Calculations on the (11-1) facet of BaSn3S4 (Pm, no. 6) with r²SCAN+rVV10 yield a surface electron affinity Eea calculated with a semilocal XC functional of 3.05 eV and a surface ionization energy (IE) calculated with a semilocal XC functional of 3.96 eV.
Calculations on the (010) surface of SrCa3Sn4O12 (Pm) with r²SCAN+rVV10 (remark: from the mean of two faces 1.9 eV apart; about 1.5 eV more on a face of like energy) yield a surface electron affinity Eea calculated with a semilocal XC functional of 2.56 eV and a surface ionization energy (IE) calculated with a semilocal XC functional of 5.67 eV.
Calculations on the (0001) facet of MgGeBr4 (R-3m, no. 166) with r²SCAN+rVV10 yield a surface electron affinity Eea calculated with a semilocal XC functional of 3.67 eV and a surface ionization energy (IE) calculated with a semilocal XC functional of 6.34 eV.
Calculations on the (001) facet of barium calcium tungstate (I4/m, no. 87) with r²SCAN (remark: from the mean of two faces 1.1 eV apart; about 1.4 eV less on a face of like energy) yield a surface electron affinity Eea calculated with a semilocal XC functional of 1.76 eV and a surface ionization energy (IE) calculated with a semilocal XC functional of 5.16 eV.
With r²SCAN+rVV10, we obtain for the (010) surface of CaBiO3 (P21/c) (remark: about 0.8 eV less on a face of like energy; the crystal distorts in a learned potential) a surface electron affinity Eea calculated with a semilocal XC functional of 3.94 eV and a surface ionization energy (IE) calculated with a semilocal XC functional of 4.96 eV.
With r²SCAN+rVV10, we obtain for the (100) facet of Zn2SeS (P-4m2, no. 115) a surface electron affinity Eea calculated with a semilocal XC functional of 3.89 eV and a surface ionization energy (IE) calculated with a semilocal XC functional of 6.06 eV.
Calculations on the (100) facet of Na6SrBr8 (Fm-3m, no. 225) with r²SCAN+rVV10 (remark: from the mean of two faces 0.3 eV apart) yield a surface electron affinity Eea calculated with a semilocal XC functional of 1.71 eV and a surface ionization energy (IE) calculated with a semilocal XC functional of 6.70 eV.
Calculations on the (100) surface of CsSnI3 (Pnma) with r²SCAN (remark: about 0.4 eV more on a face of like energy) yield a surface electron affinity Eea calculated with a semilocal XC functional of 3.21 eV and a surface ionization energy (IE) calculated with a semilocal XC functional of 5.57 eV. When CsSnI3 (Pnma) is measured, the surface ionisation energy is 5.63 eV (powder, He I UPS after Ar sputtering).